Computed values

Within r²SCAN+SOC, Ta2Nb2CN [P3m1] is found to have a cell volume per atom of 13.7 Å3/atom.
As measured, GeO2 (P42/mnm) has a volume of 9.23 Å³/atom (diffraction). germanium oxide [I4/m] was studied in DFT-PBEsol, where its cell volume per atom equals 11.5 Å3/atom.
Cu<sub>2</sub>SiSe<sub>3</sub> [Cc] was studied in HSEsol, where its cell volume per atom equals 20.3 Å3/atom.
Within DFT (r2SCAN), C<sub>4</sub>H<sub>7</sub>BrINTe<sub>2</sub> [Cc] (+1% axial strain in the [001] direction) is found to have a cell volume per atom of 16.8 Å3/atom.
Within MACE-MPA-0 (machine-learned potential), cesium tantalum selenide (Cs<sub>3</sub>TaSe<sub>4</sub>) [I-42m] is found to have a cell volume per atom of 49.5 Å3/atom.
indium copper tin antimonide (In<sub>2</sub>Cu<sub>3</sub>SnSb<sub>3</sub>) [Cm] (+3% axial strain in the [010] direction) was studied in DFT-PBEsol, where its cell volume per atom equals 21.8 Å3/atom.
Within r²SCANh, 2H-LiTaS<sub>2</sub> [P6<sub>3</sub>/mmc] is found to have a cell volume per atom of 15.6 Å3/atom.
In the lab, CuCl2 (C2/m) shows a volume of 21.92 Å³/atom (diffraction). tolbachite (CuCl2) [C2/m] was studied in DFT-PBE, where its cell volume per atom equals 27.9 Å3/atom.